formula & space group & case & theory & result & experimental value \\
\hline
orthorhombic ZrTa$_2$C (zirconium tantalum carbide) & Cmmm, orthorhombic & +2% biaxial strain in the (001) plane & r²SCAN & unit-cell parameter a 4.931 angstrom; b lattice parameter 8.904 angstrom; unit-cell edge length c 3.058 angstrom; ρ 11.50 g/cm3; average nearest-neighbor distance ⟨d$_{NN}$⟩ 2.224 angstrom; shortest bond length from C to its first coordination sphere 2.144 angstrom & - \\
orthorhombic BaPdS$_2$ (barium palladium sulfide) & Cmcm, orthorhombic & -3% biaxial strain in the (001) plane & HSE & unit-cell parameter a 6.618 angstrom; b lattice parameter 10.31 angstrom; unit-cell edge length c 5.806 angstrom; ρ 5.159 g/cm3; average nearest-neighbor distance ⟨d$_{NN}$⟩ 2.529 angstrom; shortest bond length from Ba to its first coordination sphere 3.064 angstrom & - \\
tetragonal YPt$_3$P (yttrium platinum phosphide) & P4mm, tetragonal & - & r²SCAN & unit-cell parameter a 3.975 angstrom; unit-cell edge length c 5.488 angstrom; ρ 13.50 g/cm3; average nearest-neighbor distance ⟨d$_{NN}$⟩ 2.428 angstrom; mean Pt NN distance 2.321 angstrom & - \\
monoclinic BiSb$_3$SeTe$_5$ & Cm, monoclinic & - & r2SCAN+rVV10 & unit-cell parameter a 20.77 angstrom; b lattice parameter 4.267 angstrom; unit-cell edge length c 7.390 angstrom; ρ 6.591 g/cm3; average nearest-neighbor distance ⟨d$_{NN}$⟩ 3.000 angstrom; cell angle beta (conventional cell) 96.72 degrees & - \\
orthorhombic Hf$_3$TiCr$_2$Si$_4$ (hafnium titanium chromium silicide) & Amm2, orthorhombic & -1% uniaxial strain along [100] & r²SCAN & unit-cell parameter a 3.716 angstrom; b lattice parameter 9.188 angstrom; unit-cell edge length c 9.015 angstrom; ρ 8.628 g/cm3; average nearest-neighbor distance ⟨d$_{NN}$⟩ 2.478 angstrom; shortest bond length from Ti to its first coordination sphere 2.515 angstrom & - \\
Hf$_2$SnC MAX phase & - & - & vdW-DF-cx & unit-cell parameter a 3.314 angstrom; unit-cell edge length c 14.327 angstrom & a = 3.32, c = 14.38 Å (MAX phase) \\
orthorhombic K$_2$SO$_4$ & Pnma, orthorhombic & - & r2SCAN+D4 & unit-cell parameter a 7.424 angstrom; b lattice parameter 5.709 angstrom; unit-cell edge length c 9.988 angstrom & a = 7.489, b = 10.073, c = 5.763 Å (orthorhombic beta-K2SO4 (olivine type), powder X-ray diffraction, on the paper's own axes) \\
monoclinic SnGe$_3$Se$_3$Te & Pm, monoclinic & - & r2SCAN+rVV10 & unit-cell parameter a 4.727 angstrom; b lattice parameter 3.949 angstrom; unit-cell edge length c 11.12 angstrom; ρ 5.610 g/cm3; average nearest-neighbor distance ⟨d$_{NN}$⟩ 2.620 angstrom; cell angle beta (conventional cell) 90.53 degrees & - \\
tetragonal LaMnRuC$_2$ (lanthanum manganese ruthenium carbide) & I-4m2, tetragonal & - & r²SCAN & unit-cell parameter a 3.573 angstrom; unit-cell edge length c 10.93 angstrom & - \\
orthorhombic Sn$_2$S$_3$Se & Ima2, orthorhombic & -1% biaxial strain in the (001) plane & r²SCAN & unit-cell parameter a 7.457 angstrom; b lattice parameter 10.44 angstrom; unit-cell edge length c 7.456 angstrom; ρ 4.721 g/cm3; average nearest-neighbor distance ⟨d$_{NN}$⟩ 2.592 angstrom; shortest bond length from S to its first coordination sphere 2.573 angstrom & - \\
Sc2InGaN4 & P2/m & +1.6% biaxial strain in the (001) plane & r²SCAN & unit-cell parameter a 5.503 angstrom; b lattice parameter 3.253 angstrom; unit-cell edge length c 5.515 angstrom; ρ 5.925 g/cm3; average nearest-neighbor distance ⟨d$_{NN}$⟩ 2.244 angstrom; shortest bond length from Sc to its first coordination sphere 2.227 angstrom & - \\
monoclinic Mg$_2$Ge$_2$P$_3$As & Pm, monoclinic & -1% uniaxial strain along [001] & r²SCAN & unit-cell parameter a 6.842 angstrom; b lattice parameter 8.155 angstrom; unit-cell edge length c 6.819 angstrom; ρ 3.292 g/cm3; average nearest-neighbor distance ⟨d$_{NN}$⟩ 2.368 angstrom; shortest bond length from Ge to its first coordination sphere 2.223 angstrom & - \\
trigonal RuTi$_2$O$_6$ (ruthenium titanium oxide) & P312, trigonal & -0.75% biaxial strain in the (0001) plane & r²SCAN & unit-cell parameter a 4.891 angstrom; unit-cell edge length c 4.461 angstrom; ρ 5.261 g/cm3; average nearest-neighbor distance ⟨d$_{NN}$⟩ 1.965 angstrom; shortest bond length from Ru to its first coordination sphere 1.980 angstrom; distance from ruthenium to the furthest atom in its first coordination sphere 1.980 angstrom & - \\
rhombohedral ZnSiN$_2$ & R3m, rhombohedral & - & r2SCAN+D3(BJ) & unit-cell parameter a 3.044 angstrom; unit-cell edge length c 15.49 angstrom; ρ 4.866 g/cm3; average nearest-neighbor distance ⟨d$_{NN}$⟩ 1.770 angstrom; shortest bond length from Si to its first coordination sphere 1.640 angstrom; distance from silicon to the furthest atom in its first coordination sphere 1.640 angstrom & - \\
rhombohedral PbSnTe$_2$ (lead tin telluride) & R3m, rhombohedral & +2.4% uniaxial strain along [1-100] & HSE & unit-cell parameter a 4.517 angstrom; unit-cell edge length c 24.35 angstrom; ρ 6.840 g/cm3; average nearest-neighbor distance ⟨d$_{NN}$⟩ 3.060 angstrom; shortest bond length from Te to its first coordination sphere 3.026 angstrom; distance from tellurium to the furthest atom in its first coordination sphere 3.400 angstrom & - \\
tetragonal Y$_2$WO$_6$ (yttrium tungsten oxide) & P4$_2$/mnm, tetragonal & - & r²SCAN & unit-cell parameter a 4.961 angstrom; unit-cell edge length c 9.924 angstrom & - \\